DFT results

* Ti8N5 (space group P-4m2), (100) surface, ending in Ti4N3 over Ti4N2: r²SCAN vacuum work function 3.04 eV
* PdPtZn2 (space group Fm-3m): r²SCAN interband ε_2 at 3 eV 8.6, interband ε_2 at 5 eV 7.5
* Ti4VBi2 (space group I4/mcm): r²SCAN average volume per atom 20.5 A^3/atom
* trigonal Ba6N3Br2Cl (space group P-3m1, no. 164): r2SCAN+rVV10 energy separation between the two highest valence bands 0.01 eV
* monoclinic SrGeVO5 (space group C2/c, no. 15): HSE06 calculated E_g^dir 2.37 eV
* Gd2MgRhO6 (space group P21/c): r²SCAN ⟨q_Bader⟩(Gd) 2.16 e, ⟨q_Bader⟩(Mg) 1.75 e, ⟨q_Bader⟩(Rh) 1.57 e, ⟨q_Bader⟩(O) -1.28 e
* trigonal In4NP2Sb (space group P3m1, no. 156), P3m1-ordered, unlike-pair fraction 30%: HSE06 near-Fermi-level density of states (DOS, window half-width ≈ 0.4 eV) 0.084 states/eV per atom
* orthorhombic Sc4CP2 (space group Pbam, no. 55): r²SCAN PDOS(E_F) of scandium 3d orbitals per eV per atom of Sc 0.87, PDOS(E_F) of carbon 2p orbitals per eV per atom of C 0.070, PDOS(E_F) of phosphorus 3p orbitals per eV per atom of P 0.066
* Ti3Co4Pt (space group R-3m): r²SCAN incompressibility 216 GPa
* C7H5Br2NO2 (space group P-1), +1% uniaxial strain along [010]: HSE06+D3(BJ) (remark: doubtful) effective mass of electrons 5.27 mₑ
* triclinic C7H7BBr2O4 (space group P-1, no. 2): HSE06 calculated bandgap 3.45 eV
* tetragonal CuAuIn4 (space group P4/mmm, no. 123): HSE06 near-Fermi-level density of states (DOS, window half-width ≈ 0.2 eV) 0.325 states/eV per atom
* monoclinic Li2Fe2NpO6 (space group C2/m, no. 12): r2SCAN+U shifted to the HSE06 gap calculated absorption onset energy minus bandgap 0.06 eV, E_onset (direct absorption, α = 10/μm) 1.88 eV, linear absorption coefficient (direct transitions, 589 nm) 13 per μm, ideal solar conversion efficiency of a 0.5 micron thick PV cell without phonon-assisted absorption 25.2 %
* tetragonal CaIrCoSi2 (space group I-4m2, no. 119): r²SCAN 300 K lattice-scattering resistivity in the basal plane 14.22 micro-ohm cm, c-axis electron-phonon resistivity at 300 K 8.808 micro-ohm cm, λ 0.197, mean free path of electrons at 300 K 14.52 nm
* tetragonal LaTeS (space group P4/nmm, no. 129): r2SCAN+rVV10 interband ε_2 at 3 eV 3.4, interband ε_2 at 5 eV 10
* orthorhombic K3CmO3 (space group Imma, no. 74): r²SCAN d_NN(Cm–O) 2.15 Å, minimum potassium–oxygen bond distance d_min 2.59 Å
* orthorhombic Li3BaSr2BiSb2 (space group Amm2, no. 38): r2SCAN+rVV10 shifted to the HSE06 gap refractive index at 589 nm for light polarized along a 3.91, n_b(589 nm) 3.96, refractive index for 589 nm light polarised parallel to the c-axis 3.91
* triclinic Cs2Hg3Zr2S8 (space group P-1, no. 2): r²SCAN lowest zone-centre optic mode frequency (negative when imaginary) 13.77 1/cm, average high-frequency dielectric constant 4.838, directionally averaged long-wavelength refractive index 2.200
* tetragonal Ca2MgAg3Sn4 (space group P-4m2, no. 115): r²SCAN electric field gradient (EFG) V_zz at calcium nuclei 1.41 ×10²¹ V/m², asymmetry parameter of the electric field gradient at Ca 0.15, magnitude of the Ca quadrupole coupling constant 1.39 MHz, highest ν_NQR(Ca) 0.297 MHz, electric field gradient (EFG) V_zz at magnesium nuclei -0.62 ×10²¹ V/m², asymmetry parameter of the electric field gradient at Mg 0.00
* trigonal Li3LaBi2 (space group P-3m1, no. 164): r²SCAN average volume per atom 24.6 A^3/atom; vs experiment: volume = 24.06 Å³/atom (200 K, diffraction)
* tetragonal B3P2Sb (space group P-4m2, no. 115): PBEsol lowest zone-centre optic mode frequency (negative when imaginary) 100.6 1/cm
* monoclinic strontium molybdate (space group P21/c, no. 14): r²SCAN root mean square displacement (RMSD) of Sr along the crystallographic a axis at 298 K 0.112 Å, rms displacement of Sr along the b axis at 298 K 0.098 Å, √⟨u_c²⟩ of Sr at 298 K 0.102 Å, root mean square displacement (RMSD) of Mo along the crystallographic a axis at 298 K 0.090 Å, rms displacement of Mo along the b axis at 298 K 0.091 Å, √⟨u_c²⟩ of Mo at 298 K 0.093 Å
* argutite (germanium oxide), O_{i} diffusion, path: the easiest: HSE06 on a learned potential's paths activation energy for migration 0.33 eV
* triclinic MgZn4Te2Se3 (space group P1, no. 1): HSE06 calculated bandgap 2.39 eV